DFT results

r²SCAN + SOC run on monoclinic CdSnAsP (Cc), electron carriers (remark: The undoped crystal's own electrons and holes change the coefficient by 10 μV/K or more up to 10¹⁸ per cm³ at 900 K, and the second set's often at heavier doping and lower temperature too. Those values hang on the gap, and on giving electrons and holes the same relaxation time. r2SCAN usually makes a gap too narrow. HSE06 gives these bands a gap of 0.74 eV) finished: thermoelectric power (TEP) at 300 K with doping of 1e+18 per cubic centimetre = -123 μV/K, thermoelectric power (TEP) at 300 K with doping of 1e+19 per cubic centimetre = -41 μV/K
DFT-r2SCAN run on orthorhombic Mo-Cr-Ir compound MoCr₂Ir₅ (Fmm2) finished: EFG tensor eigenvalue Vzz for Mo = -1.77 ×10²¹ V/m², Mo quadrupolar coupling constant CQ (absolute value) = 0.942 MHz, highest Mo NQR frequency = 0.282 MHz, EFG tensor eigenvalue Vzz for Cr = 0.95 ×10²¹ V/m², η of the EFG at Cr = 0.92
DFT-r2SCAN run on triclinic SrUO₂(SeO₃)₂ (P1̄) finished: average Bader volume of Sr = 16.6 Å3, average Bader volume of U = 14.8 Å3, average Bader volume of Se = 16.9 Å3, average Bader volume of O = 16.5 Å3
DFT-r2SCAN run on V5Rh6Ge (Immm) finished: N(EF) = 0.34 per eV per atom
r²SCAN+rVV10 run on glassy Al₂O₃-Li₂O-SiO₂ (molar ratio 41:29.9:29.1) (remark: a learned potential made the glass) finished: mean Born effective charge of aluminum = 2.59 e, mean Born effective charge of lithium = 1.05 e, mean Born effective charge of oxygen = -1.73 e, mean Born effective charge of silicon = 3.05 e
DFT-r2SCAN run on vaterite-type GdBO₃ (C2/c) finished: bulk modulus K = 171 GPa [experimental value: GdBO3 (monoclinic pseudo-vaterite, C2/c): bulk modulus 170 GPa (nanostructure, 300 K, synchrotron powder XRD in diamond anvil cell)]
r²SCAN with HSE06's shift run on glassy Te₆₃Ge₃₂Sb₅ (remark: a learned potential made the glass) finished: refractive index at 1550 nm = 4.672
r²SCAN + SOC run on Na2PtC2 (P-3m1), electrons (remark: The undoped crystal's own electrons and holes change the coefficient by 10 μV/K or more up to 10¹⁸ per cm³ at 300 K, up to 10¹⁹ at 600 K and up to 10²⁰ at 900 K, and the second set's often at heavier doping and lower temperature too. Those values hang on the gap, and on giving electrons and holes the same relaxation time. r2SCAN usually makes a gap too narrow. HSE06 gives these bands a gap of 0.62 eV) finished: thermoelectric power (TEP) at 900 K with doping of 1e+18 per cubic centimetre = -44 μV/K, thermoelectric power (TEP) at 900 K with doping of 1e+19 per cubic centimetre = -61 μV/K, thermoelectric power (TEP) at 900 K with doping of 1e+20 per cubic centimetre = -125 μV/K